* C11H8N4 [P2_1/m, No. 11]: r²SCAN+rVV10 average volume per atom 9.5 Å³ per atom [experiment: volume 10.39 Å³/atom (293 K, diffraction)]
* Bi2 Pb5 Se8 [P-3m1, No. 164]: r²SCAN+rVV10 average volume per atom 28.9 Å³ per atom
* Hg1 S8 Sb4 [C2/c, No. 15]: r²SCAN+rVV10 average volume per atom 24.1 Å³ per atom [experiment: volume 24.23 Å³/atom (diffraction)]
* Fe6 Ir1 Ni1 [P4/mmm, No. 123]: DFT-r2SCAN average volume per atom 12.2 Å³ per atom
* In7 P5 Sb2 [R3m, No. 160]: SevenNet-0 (machine-learned potential) average volume per atom 29.1 Å³ per atom
* Al7 As3 N2 P2 [R3m, No. 160]: DFT-PBEsol average volume per atom 18.3 Å³ per atom
* Cr1 Ni8 V1 [P4/m, No. 83], (001) biaxial strain, ε = +2.4%: DFT-r2SCAN average volume per atom 10.8 Å³ per atom
* At1 Br3 Cl3 Fr3 I2 [Cm, No. 8]: DFT-PBEsol average volume per atom 37.9 Å³ per atom